Q: What does r2SCAN give for Ti2CuAu (space group Pmma)?
A: The Ti–Au nearest-neighbor distance is 2.67 Å and the Ti–Cu nearest-neighbor distance is 2.67 Å.

Task: estimate the PBEsol result for Ag2H6P2IBr (space group Pm).
Answer: V/N 17 Å³/atom

Task: estimate the r2SCAN result for trigonal Y3CBiN (space group P-3m1).
Answer: plasma frequency ω_p 3.77 eV, v_F,rms 5.94 ×10⁵ m/s, ρλ 26.1 ×10⁻¹⁶ Ω m², minimum plasma frequency 0.31 eV, ħω_p (max) 4.61 eV and product of resistivity and electron mean free path along the most favourable axis 17.5 ×10⁻¹⁶ Ω m²

Task: estimate the HSE06 result for CsCl-type InPd (-2% isotropic strain within the (111) plane).
Answer: lowest ω_opt(Γ) (< 0 if imaginary) 122.4 cm-1

Q: What does r2SCAN give for tetragonal Sn3CoCa (space group I4mm)?
A: The density of electronic states at ε_F is 0.44 per eV per atom.

Task: estimate the PBEsol result for tetragonal Li2Mg2SbBi (space group P4mm).
Answer: C13 13.58 GPa, C33 56.19 GPa, C44 10.03 GPa, Poisson's ratio (Voigt–Reuss–Hill average) 0.280, longitudinal acoustic velocity (polycrystalline average) 3.264 km/s and polycrystalline transverse sound velocity 1.805 km/s

Q: What does r2SCAN give for tetragonal Zn2Ni6CN (space group P4/mmm)?
A: The ⟨ε_2^inter⟩ (800–2500 nm) is 29.

Q: What does r2SCAN give for rhombohedral AlZrPd2 (space group R-3m)?
A: The average partial charge on palladium by Bader partitioning is -1.50 e, the average partial charge on zirconium by Bader partitioning is 1.73 e and the average partial charge on aluminum by Bader partitioning is 1.26 e.

Task: estimate the r2SCAN result for triclinic Sc4PdBaNa2K6O12 (space group P-1).
Answer: V/N 15 Å³/atom

Task: estimate the revPBE+D3 result for CrB-type NbB.
Answer: formation energy per atom -0.9 eV per atom

Task: estimate the r2SCAN result for tetragonal Ga10CuLa2 (space group I4/mmm).
Answer: ε_2^inter(0.5 eV) 69, ε_2^inter(0.75 eV) 46, ε_2^inter(1 eV) 41, ε_2^inter(1.25 eV) 35, ε_2^inter(1.5 eV) 36 and ε_2^inter(2 eV) 30

Task: estimate the HSE06 result for triclinic RbCsHOCl (space group P1) (+1.5% isotropic strain within the (001) plane) (remark: without LO-TO splitting).
Answer: highest Γ-point phonon frequency 3862 cm-1

Task: estimate the r2SCAN result for orthorhombic GaAuMgCa (space group Cmc21).
Answer: CIE 1976 lightness 78, CIELAB a* -1, CIELAB b* (+ yellow, − blue) -6 and metric chroma C*_ab 6

Q: What does PET-MAD-S 1.6 (machine-learned potential) give for LiGaTe2 (space group I4/mcm) (remark: without LO-TO splitting)?
A: The highest Γ-point phonon frequency is 235 cm-1.
In the lab, LiGaTe2 (I-42d) shows a highest zone-centre phonon of 340 cm⁻¹ (Raman and infrared spectra).

Task: estimate the r2SCAN result for orthorhombic Cu2GeSSe2 (space group Cmc21) (+1.2% isotropic strain within the (010) plane).
Answer: computed direct gap E_g,dir 0.214 eV

Q: What does HSE06 give for monoclinic Sn3Cd2ZnV (space group C2/m) (remark: not the ground state)?
A: The density of states within about 0.2 eV of the Fermi energy is 0.374 states/eV per atom, the spin polarization P close to the Fermi level is -2.69 % and the maximum local spin moment is 2.767 μB.